At the hybrid DFT (HSE06) level, K2Ni3Se4 [Fmmm, #69] shows a computed band gap Eg of 1.61 eV.
At the an optimally tuned hybrid with spin-orbit coupling level, hafnium oxysulfide [P2_13, #198] shows a computed band gap Eg of 4.29 eV.
According to DFT (r2SCAN), RaCaGdBiO6 [C2/c, #15] has a computed band gap Eg of 2.33 eV.
At the DFT (r2SCAN) level, K4YAc3O8 [R-3m] shows a computed band gap Eg of 3.60 eV.
According to hybrid DFT (HSE06), SrNiZn2 [R3m] has a computed band gap Eg of 0.00 eV.
At the hybrid DFT (HSE06) level, GaAl3N4 [P-43m, #215] (+1.5% isotropic strain within the (001) plane) shows a computed band gap Eg of 4.46 eV. In the lab, Al0.75Ga0.25N (alloy, wurtzite, P63mc) shows a band gap of 5.25 eV (film, 300 K, deep-UV photoluminescence).
At the DFT (PBEsol) level, Ti6MoFe [I4/mmm] shows a computed band gap Eg of 0.00 eV.
At the B3LYP level, dipotassium chromate [Pnma, #62] shows a computed band gap Eg of 4.84 eV.